Calculations on CeGdSe3 (Pnma, no. 62) with r2SCAN+rVV10 yield a net magnetic moment μ of 0.20 Bohr magnetons per atom. With DFT-LDA, we obtain for Heusler FeCo2Ge (Fm-3m, no. 225) (+2% (001) biaxial strain) a net magnetic moment μ of 1.26 Bohr magnetons per atom. Experimentally, unstrained FeCo2Ge (Fm-3m) has a saturation moment per atom of 1.42 μB (polycrystal, saturation magnetisation at 5 K). Calculations on Ca2NiO3F (P4/nmm, no. 129) with DFT (r2SCAN) yield a net magnetic moment μ of 0.14 Bohr magnetons per atom. Calculations on the Fe9Ge (010) surface (C2/m, no. 12) (6.0 Å thick film) with hybrid DFT (HSE06) yield a net magnetic moment μ of 2.66 Bohr magnetons per atom.